Simulation summary

crystal	space group	case	lab value	theory	V/N [Å³ per atom]
CuAu-type AIS	-	-	AgInS2 (R-3m): volume 19.76 Å³/atom (diffraction)	hybrid DFT (HSE06)	24.7
Mg6GaSi	Amm2	-	-	DFT (r2SCAN)	20.2
trigonal ordered NbS₀.₇₅Se₁.₂₅	P3m1, trigonal	-	-	SCAN+rVV10	21.4
monoclinic AgCoF₅	C2/c, monoclinic	-	volume 13.41 Å³/atom (293 K, diffraction)	r²SCAN+U	13.7
hexagonal SrMg₆Zn₄	P6̄m2, hexagonal	-	-	DFT (r2SCAN)	21.1
Rh₀.₂₅Hf₀.₇₅Sn	P2₁3, cubic	substitutionally disordered alloy	-	DFT (r2SCAN)	21.2
monoclinic Hg₂Ge₂N₃As	C2, monoclinic	-	-	hybrid DFT (HSE06)	16.6
monoclinic Ge₄SSe₂Te	Pm, monoclinic	-	-	rev-vdW-DF2	24.3